PET-OMAD-S (machine-learned potential) predicts that ZrRuC [P-62m, hexagonal] has a formation energy of -0.37 eV per atom.

r2SCAN+U gives VB2O4 [C2/c] a max. atomic moment of 2.18 μB, a μ0M of 0.00 T and an energy by which FM order is favored over the best competing order of -231 meV per magnetic atom.

r2SCAN+rVV10 with HSE06 band edges predicts that Se(As) in BaSr2As2 [P-3m1, trigonal] has a trap level Et − Ev (+1/0) of 1.98 eV and a trap depth Ec − Et (+1/0) of 0.04 eV.

PBEsol gives PaSn4 [I4/m, tetragonal] a calculated density of 9.47 g/cm³, an energy above the lowest-energy combination of other phases of 119 meV/atom and a DOS(EF) of 1.03 per eV per atom.

OFR2 gives B3 BeTe a formation energy of -0.44 eV per atom.

r2SCAN+U gives layered Li2MnO3 [C2/m, monoclinic] (remark: the magnetic order is undecided) a max. atomic moment of 2.61 μB, a μ0M of 0.00 T and an energy by which FM order is favored over the best competing order of 0.0 meV per magnetic atom. In experiments on it, the ordered moment is 2.29 μB (for Mn, roughly, at 10 K, by neutron diffraction, on a single crystal).

r2SCAN gives LaSi [Cmcm, orthorhombic] an average vacancy-set energy of 1.77 eV.

PBEsol predicts that ZnTa2O6 [C2/m, monoclinic] has an isotropic shear modulus μ (Hill approximation) of 46.64 GPa, a Young's modulus (Voigt–Reuss–Hill average) of 124.4 GPa, a νH of 0.333, a polycrystalline longitudinal sound velocity of 4.845 km/s and a transverse wave speed cT in a polycrystalline solid of 2.423 km/s.

r2SCAN with HSE06 band edges predicts that N(O) in BaZn2O3 [Immm, orthorhombic] (on the 4j site with fractional coordinates 0.5, 0, 0.21) (remark: further charges may be stable) has a luminescence band width at 300 K for capture of an electron by the defect with charge 0 of 0.53 eV.

r2SCAN gives SrCuScS3 [Cmcm, orthorhombic] (T/K = 300) a median speed of the phonons responsible for heat conduction along the easiest heat-flow direction of 2.4 km/s and a median phonon scattering time for heat-carrying modes in the direction of best heat conduction of 5.0 ps.

HSE06 predicts that InSiSe3 [P-31m] has a calculated minimum vertical gap between the valence and conduction bands of 2.11 eV and a calculated Eg^SOC of 1.62 eV.

r2SCAN predicts that the (111) surface of CuBC4N4 [P-43m] (remark: may be polar) has a γ_surf of 0.39 J m-2.

r2SCAN predicts that Sc8Ru2In [Imm2] has a volume-normalised absorption cross-section of a small spherical particle in water over 400–700 nm of 13 μm²/μm³ and a volume-normalised absorption cross-section of a small spherical particle in water over 700–1350 nm of 4.8 μm²/μm³.

r2SCAN gives Sr3Zn3In2 [Cmcm] a rigidity modulus of 17.7 GPa, an E of 45.7 GPa, a Poisson's ratio of 0.29, a calculated density of 5.13 g/cm³, a bulk modulus B of 36.2 GPa and a universal anisotropy index (5G_V/GR + KV/KR − 6) of 0.37.

r2SCAN+rVV10 gives Na2TlNpBr8 [P2/m, monoclinic] a Np spin moment magnitude (with SOC) of 2.82 μB.

r2SCAN predicts that Ag2CrF8 [P-1, triclinic] has an effective mass of electrons of 1.10 m_0.

r2SCAN+U gives CsNaPuCl6 [P-31c, trigonal] a size of the Na NMR quadrupolar coupling CQ of 0.405 MHz, a highest Na NQR frequency of 0.222 MHz, a chlorine electric field gradient (Vzz) of 5.89 ×10²¹ V/m², an EFG asymmetry (Cl) of 0.32, a size of the Cl NMR quadrupolar coupling CQ of 11.6 MHz and a highest Cl NQR frequency of 5.92 MHz.

r2SCAN predicts that the (10-11) surface of Zr2Ru3Sb2 [R3m] (ending in half a plane of Sb over Zr, from the bulk band edges) has a surface electron affinity of 2.83 eV.

r2SCAN gives Li2BaCu2P2 [R-3m, rhombohedral] a formation energy of -0.76 eV per atom.

r2SCAN+SOC gives Pb2O3 [P2_1/c, monoclinic] (remark: The undoped crystal's own electrons and holes change the coefficient by 10 μV/K or more up to 10¹⁸ per cm³ at 900 K, and the second set's often at heavier doping and lower temperature too. Those values hang on the gap, and on giving electrons and holes the same relaxation time. r2SCAN usually makes a gap too narrow. HSE06 gives these bands a gap of 1.97 eV) a relaxation-time-normalized electrical conductivity of the undoped crystal along its most conductive axis at 900 K of 0.0043 ×10¹⁸ per Ω m s, an undoped σ/τ along the second-best conducting axis at 900 K of 0.0025 ×10¹⁸ per Ω m s and a smallest eigenvalue of the σ/τ tensor at zero doping and 900 K of 0.0015 ×10¹⁸ per Ω m s.

r2SCAN predicts that Ir2TiIn [P4/mmm, tetragonal] has a stiffness coefficient c11 of 359 GPa, a stiffness coefficient c12 of 90.0 GPa, a stiffness coefficient c13 of 165 GPa, a stiffness coefficient c33 of 300 GPa, a stiffness coefficient c44 of 72.8 GPa and a stiffness coefficient c66 of 76.3 GPa.

r2SCAN+U, with HSE06's ε∞ gives ZrWO4 [I4_1/amd, tetragonal] a highest phonon frequency at Γ with the non-analytical term correction of 688 cm-1 and a highest principal index of refraction of 2.34.

r2SCAN+U+rVV10 shifted to the HSE06 gap gives CoMoO4Cl [P4/nmm, tetragonal] a direct-transition absorption onset at α = 1 × 10⁴ cm⁻¹ of 2.97 eV, a calculated blueshift of the absorption onset from the bandgap of 0.13 eV, a direct-transition absorption onset at α = 10 × 10⁴ cm⁻¹ of 3.26 eV, a direct absorption coefficient at 589 nm of 0.00 per μm and a theoretical maximum power conversion efficiency of a 0.5 μm thick solar cell from direct absorption of 4.9 %.

HSE06 gives MnF3·3H2O [P21/c] a calculated energy band gap of 3.42 eV.

r2SCAN gives Zr3WN6 [Cmc2_1, orthorhombic] an RMS atomic displacement (Zr, a axis, 298 K) of 0.059 Å, a r.m.s. amplitude of vibration of zirconium parallel to the b axis at 298 K of 0.064 Å, a root-mean-square displacement of zirconium along the c axis at 298 K of 0.059 Å, an RMS atomic displacement (W, a axis, 298 K) of 0.058 Å, a r.m.s. amplitude of vibration of tungsten parallel to the b axis at 298 K of 0.053 Å and a root-mean-square displacement of tungsten along the c axis at 298 K of 0.049 Å.

r2SCAN predicts that K3LaTe2O9 [P6_3/mmc, hexagonal] has a stiffness coefficient c11 of 130 GPa, a stiffness coefficient c12 of 52.9 GPa, a stiffness coefficient c13 of 73.7 GPa, a stiffness coefficient c33 of 163 GPa and a stiffness coefficient c44 of 19.5 GPa.

r2SCAN+rVV10 predicts that K3CeY2Se6 [C2/m, monoclinic] has an RMS atomic displacement (Y, a axis, 298 K) of 0.089 Å, a r.m.s. amplitude of vibration of yttrium parallel to the b axis at 298 K of 0.089 Å, a root-mean-square displacement of yttrium along the c axis at 298 K of 0.102 Å, an RMS atomic displacement (Se, a axis, 298 K) of 0.097 Å, a r.m.s. amplitude of vibration of selenium parallel to the b axis at 298 K of 0.097 Å and a root-mean-square displacement of selenium along the c axis at 298 K of 0.099 Å.

r2SCAN predicts that SrIn2SnO6 [R-3, rhombohedral] has an electron–LO-phonon coupling constant αe of 1.65, a polaron binding energy for electrons of 101 meV, an electron-polaron mass m_pol of 0.47 m_0 and an averaged LO-phonon energy ELO of 60 meV.

r2SCAN gives RbHB2P2O9 [P2_1/c, monoclinic] (T/K = 300) a lattice thermal conductivity along the b axis within a single 100 nm grain of 1.1 W/mK.

r2SCAN gives a-Si–Y–Sc–Al–O (15.2 at.% Si, 13.7 at.% Y, 5.5 at.% Sc, 2.6 at.% Al and 63 at.% O) (remark: a learned potential made the glass) a ΔE_form of -3.381 eV per atom.

r2SCAN gives HfNbC [P4/nmm, tetragonal] (without spin polarization) a formation energy of -0.68 eV per atom.

r2SCAN+SOC predicts that holes in the valence band of SrGaSbO [P6_3mc, hexagonal] has a thermopower at 900 K for a doping level of 1e+18 cm⁻³ of 530 μV/K, a thermopower at 900 K for a doping level of 1e+19 cm⁻³ of 338 μV/K, a thermopower at 900 K for a doping level of 1e+20 cm⁻³ of 161 μV/K and a thermopower at 900 K for a doping level of 1e+21 cm⁻³ of 79 μV/K.